Compound  Symmetry  System  measured  Method  Result
OsSbTe  P21/c, #14  at T = 600 K  -  DFT (r2SCAN)  lattice thermal conductivity 10 W m⁻¹ K⁻¹; lattice thermal conductivity without isotope scattering 10 W m⁻¹ K⁻¹; lattice contribution to the thermal conductivity with 100 nm grains 6.5 W m⁻¹ K⁻¹; phonon thermal diffusivity 5.5 mm²/s; CV per unit volume 1.82 MJ/(m³ K); Cv-weighted anharmonic phonon linewidth as % of frequency 0.43
chalcopyrite AgGaSe2  -  -  band gap 1.7 eV (optical absorption edge)  r2SCAN+SOC  Eg (r2SCAN+SOC) 0.80 eV
Cu2CdSnTe2S2  Fmm2, #42  substitutional antimony impurity at the tin site, Δμ at the growth limit of lowest defect ΔHf  -  r2SCAN+rVV10 with HSE06 band edges  defect formation energy E^f for a mid-gap Fermi level 0.83 eV
Sr3TaO6  C2/m  -  -  DFT (r2SCAN)  total DOS at the Fermi energy calculated with SOC 0.41 per eV per atom